LaAlSe₂ in Pmn2₁, No. 31 was studied in mBEEF, where its mean atomic volume equals 25 Å³/atom.
InBi in Fm3̄m, No. 225 was studied in r2SCAN+rVV10, where its calculated energy gap equals 0.0 eV.
The (001) facet of tetragonal FeSi₂ (20.4 Å thick) was studied in optB88-vdW, where its E_vac − EF equals 5.8 eV. Experiment gives FeSi2 (Cmce) a work function of 4.7 eV (film, ultraviolet photoelectron spectroscopy).
The (311) facet of Ac₂BiO₂ in Cmce, No. 64 was studied in r2SCAN (remark: perhaps lowered by a distortion), where its surface formation energy equals 0.7 J m⁻².
Within r2SCAN, LiCe₂AgO₂Te₂ in P4̄m2, No. 115 is found to have an average Bader charge of Li of 0.88 e, an average Bader charge of Ag of -0.02 e, an average Bader charge of Ce of 2.01 e, an average Bader charge of O of -1.34 e and an average Bader charge of Te of -1.09 e.
LaMoFe11 in Imm2 was studied in r2SCAN, where its average Bader charge of La equals 1.36 e, its average Bader charge of Mo equals 0.24 e and its average Bader charge of Fe equals -0.15 e.
Within r2SCAN, Au₄AlP₁₀ in R3m, No. 160 is found to have a density of electronic states at εF of 0.27 per eV per atom.
the hexagonal MoSe₂(0001)/tetragonal BaTe₂(100) interface was studied in r2SCAN+rVV10, where its W_sep equals 0.31 J m⁻², its shortest nearest-neighbor distance across the interface equals 3.10 Å and its dipole potential step across the interface equals -0.05 eV.
A nearest-neighbor La_{Hf}–Si_{Hf} pair in ordered Hf₀.₅Zr₀.₅O₂ in Pc, No. 7 (modeled as an ordered alloy) was studied in HSE06 (remark: La_Hf–Si_Hf(-1) can rearrange into a lower defect), where its metastable (1-/2-) defect level above the top of the valence band equals 5.38 eV and its metastable (1-/2-) defect level below the bottom of the conduction band equals 0.20 eV.
La₆RhIrPt₂ in R3, No. 146 was studied in r2SCAN, where its stiffness matrix element C11 equals 57.7 GPa, its stiffness matrix element C12 equals 28.8 GPa, its stiffness matrix element C13 equals 28.7 GPa, its stiffness matrix element C33 equals 63.4 GPa, its stiffness matrix element C44 equals 20.2 GPa and its stiffness matrix element C14 equals -0.5 GPa.
Within vdW-DF, CoPd in Pmma (-1.5% biaxial strain in the (001) plane) is found to have an electronic DOS in a window of about ±0.2 eV centered on the Fermi energy of 1.053 states/eV per atom, a mean Fermi speed of 2.771 10⁵ m/s, a spin polarization near EF of -76.98 % and a largest local magnetic moment (spin contribution) of 1.846 μ_B. As measured, unstrained CoPd (phase not stated) has an ordered moment of 2 μB (for Co, neutron diffraction).
cubic perovskite BaNpO₃ was studied in r2SCAN, where its formation enthalpy equals -3.4 eV per atom.
Ti₅VC₅ in C2/m, No. 12 was studied in r2SCAN, where its stiffness matrix element C44 equals 145 GPa, its stiffness matrix element C55 equals 171 GPa, its stiffness matrix element C66 equals 145 GPa, its stiffness matrix element C15 equals -5.0 GPa, its stiffness matrix element C25 equals -0.5 GPa and its stiffness matrix element C35 equals 3.5 GPa.
Ba2RuF8 in C2/m was studied in r2SCAN, where its mean-field critical temperature equals 2.1 K, its paramagnetic Curie temperature θp equals -2.7 K, its magnon band width equals 0.62 meV and its maximum spin-wave velocity equals 0.43 km/s.
GdLuV₂O₈ in I4̄m2, No. 119 was studied in r2SCAN, where its distance to the convex hull equals 6 meV atom⁻¹, its cohesive energy per atom equals 6.61 eV per atom and its calculated density equals 5.87 g cm⁻³.
La₂Se₃ in Pnma, No. 62 (temp. 600 K) was studied in r2SCAN+rVV10, where its 50% thermal conductivity accumulation frequency equals 51 cm⁻¹ and its 90% thermal conductivity accumulation frequency equals 118 cm⁻¹.